Calculated properties

crystal & space group & case & functional & remark & ω$_{max}$(Γ) [1/cm] & measured \\
\hline
NaAgAs$_2$S$_4$ & C2 & - & r2SCAN & without LO-TO splitting & 372 & - \\
InScN2 & P3m1 & - & PET-OMAD-S (machine-learned potential) & without LO-TO splitting & 574 & - \\
zinc-blende indium monoarsenide & F$\bar{4}$3m & under 3 GPa & PBEsol & without LO-TO splitting & 223 & InAs (F-43m) at ambient pressure: highest zone-centre phonon = 214.8 cm⁻¹ \\
Nd$_2$Ti$_2$O$_5$S$_2$ & I4/mmm & - & HSE06 & without LO-TO splitting & 902 & - \\
Cs$_2$GeF$_6$ (caesium hexafluorogermanate) & Fm$\bar{3}$m & - & PBEsol & without LO-TO splitting & 570 & highest zone-centre phonon = 614 cm⁻¹ (powder, Raman) \\
ordered Mg$_{0.5}$Zn$_{0.5}$S$_{0.5}$Se$_{0.5}$ & P3m1 & under 1.5 GPa & PBEsol & without LO-TO splitting & 360 & - \\
B3 beryllium telluride & - & under 6 GPa & LDA & without LO-TO splitting & 542 & BeTe (F-43m): highest zone-centre phonon = 461 cm⁻¹ (film, Raman scattering) \\
wurtzite zinc monoxide & - & ε_[0001] = +2.25%, uniaxial & Tersoff (force field) & without LO-TO splitting & 655 & ZnO (P63mc): highest zone-centre phonon = 552 cm⁻¹ (the silent B1 mode, at 10 K, by inelastic neutron scattering, on a single crystal) \\
NaTaO$_3$ (sodium metatantalate) & R3m & - & r2SCAN & without LO-TO splitting & 603 & - \\
hexagonal close-packed elemental magnesium & - & +1.5% isotropic strain within the (0001) plane & PBEsol & without LO-TO splitting & 254 & unstrained Mg (hcp, P63/mmc): highest zone-centre phonon = 7.23 THz (290 K, Γ3+ mode, from force-constant fit to measured phonon data) \\
NdTaO4 & P21/c & - & r2SCAN & without LO-TO splitting & 862 & - \\
Be (beryllium) & P6$_3$/mmc & - & PET-OMAD-S (machine-learned potential) & without LO-TO splitting & 702 & - \\
WC-type zirconium monotelluride & - & - & PET-OMat-S (machine-learned potential) & without LO-TO splitting & 208 & - \\
α-titanium & - & +0.8% isotropic strain within the (0001) plane & GFN1-xTB (tight binding) & without LO-TO splitting & 302 & - \\
Lu & P63/mmc & -2% uniaxial strain along [0001] & PBE & without LO-TO splitting & 113 & - \\
Ga2AlPSb2 & I-4m2 & - & PET-OMat-S (machine-learned potential) & without LO-TO splitting & 340 & - \\
W$_2$Ag & P$\bar{3}$m1 & - & PBEsol & without LO-TO splitting & 183 & - \\
Ta2TiC3 & Immm & - & PET-OMAD-S (machine-learned potential) & without LO-TO splitting & 682 & - \\
LuCuS$_2$ & P2$_1$/c & - & r2SCAN+rVV10 & without LO-TO splitting & 338 & - \\
ilmenite cadmium metastannate & R$\bar{3}$ & - & PBEsol & without LO-TO splitting & 596 & - \\
ordered Cd$_{0.5}$Zn$_{0.5}$S & P$\bar{4}$m2 & - & PBEsol & without LO-TO splitting & 307 & - \\
Mg$_2$Pb (dimagnesium plumbide) & Fm$\bar{3}$m & - & PET-OMAD-S (machine-learned potential) & without LO-TO splitting & 199 & - \\
griceite (lithium fluoride) & - & under 20 GPa & PET-OMAD-S (machine-learned potential) & without LO-TO splitting & 429 & LiF (Fm-3m) at ambient pressure: highest zone-centre phonon = 305.2 cm⁻¹ \\
K$_2$AgP & Cmcm & - & r2SCAN+rVV10 & without LO-TO splitting & 301 & - \\